| crystal | symmetry | system | functional | result | observed |
|---|---|---|---|---|---|
| Ag2SnBr6 | P-31m | - | r2SCAN+rVV10 | mean atomic volume 29.2 Å^3/atom | - |
| MgMnSi | P4/nmm | - | DFT (r2SCAN) | mass density 3.56 g/cm3; formation energy ΔE_cp relative to the most competing phases 33 meV/atom; cohesive energy of the solid 3.45 eV per atom; total DOS at the Fermi energy 0.39 per eV per atom | - |
| La3SbAs2 | P-3m1 | - | r2SCAN+rVV10 | mass density 6.12 g/cm3; formation energy ΔE_cp relative to the most competing phases 14 meV/atom; cohesive energy of the solid 5.32 eV per atom; total DOS at the Fermi energy 0.06 per eV per atom | - |
| NaSrTl2 | Fm-3m | wavelength: 800, thickness: 10 | DFT-PBEsol | CIE b* 29; C* 29; solar absorptance of a flat surface 24 %; daylight transmittance at a film thickness of 10 nm 55 %; width of the photon-energy range with indefinite permittivity 0.00 eV; reflectance contrast between polarisations at 800 nm 0 points | - |
| RhCu2 | P-3m1 | nonmagnetic calculation | DFT (r2SCAN) | E_f 0.04 eV per atom | - |
| ordered CdI1.5Cl0.5 | R-3m | ultrathin sheet, 2L | r2SCAN+D3(BJ) | cleavage energy E_cl 0.18 J m-2 | - |
| wurtzite AgI | - | under 2 GPa pressure | PBEsol+D3 | mean atomic volume 30.9 Å^3/atom | AgI (P63mc) at ambient pressure: volume 34.03 Å³/atom (diffraction) |
| RbN3 | P4/mmm | - | DFT-PBEsol | electron band mass 0.62 m₀ | - |
| Mn7O8 | P-42m | - | r2SCAN+U | mass density 4.12 g/cm3 | - |
| OsSi2 | C2/m | - | hybrid DFT (HSE06) | calculated E_g 0.21 eV | OsSi2 (orthorhombic, Cmce): band gap 1.4 eV |
| TiIr2Zn | Fm-3m | - | DFT (r2SCAN) | E_f -0.80 eV per atom | - |
| K2BaPo2 | P-3m1 | - | the RPA on the volume (on PBEsol's orbitals) | RPA atomic volume 45.36 Å^3/atom | - |
| Na4SnS4 | P-421c | - | HSE06@PBE | calculated smallest valence-to-conduction band gap at the same k-point 3.044 eV | - |
| LiUOsO6 | R3 | - | r2SCAN+U | E_f -2.24 eV per atom | - |
| NaInO2 | R-3m | ε_[0001] = -2.25%, uniaxial | PBE+D4 | E_strained − E_unstrained 2.851 meV/atom; axial stress under uniaxial loading (tensile positive) -2.932 GPa | - |
| RbCdSb | P-6m2 | - | r2SCAN+rVV10 | net magnetic moment μ 0.00 μB/atom | - |